Within hybrid DFT (HSE06), monoclinic KCe2PaO6(O2) (P2/m, #10) is found to have a calculated least direct gap of 2.95 eV, a calculated band gap with spin-orbit coupling of 2.78 eV and a calculated least direct gap with spin-orbit coupling of 2.85 eV.
Within hybrid DFT (HSE06), orthorhombic Na2AgMgBr5 (Cmc2_1, #36) is found to have a calculated least direct gap of 3.89 eV and a calculated band gap with spin-orbit coupling of 3.87 eV.
hexagonal SrO (P6_3/mmc, #194) was studied in hybrid DFT (HSE06), where its calculated least direct gap equals 4.83 eV. When SrO (Fm-3m) is measured, the smallest direct gap is 5.79 eV (at X, at an unstated temperature, by optical measurements, on a single crystal).
Within hybrid DFT (HSE06), triclinic C15H6BrF4N (P-1, #2) is found to have a calculated least direct gap of 2.86 eV and a calculated band gap with spin-orbit coupling of 2.86 eV.
triclinic PaHCl6 (P-1, #2) was studied in r2SCAN+rVV10, where its calculated least direct gap equals 2.78 eV and its calculated band gap with spin-orbit coupling equals 2.60 eV.
monoclinic Cu2HgSnTe3S (Cm, #8) was studied in hybrid DFT (HSE06), where its calculated least direct gap equals 0.42 eV and its calculated band gap with spin-orbit coupling equals 0.22 eV.
Sr3Cr2O8 (P1) was studied in hybrid DFT (HSE06), where its calculated least direct gap equals 2.34 eV.
monoclinic BiSnO2F (P2_1/m, #11) was studied in hybrid DFT (HSE06), where its calculated least direct gap equals 3.07 eV, its calculated band gap with spin-orbit coupling equals 2.24 eV and its calculated least direct gap with spin-orbit coupling equals 2.72 eV.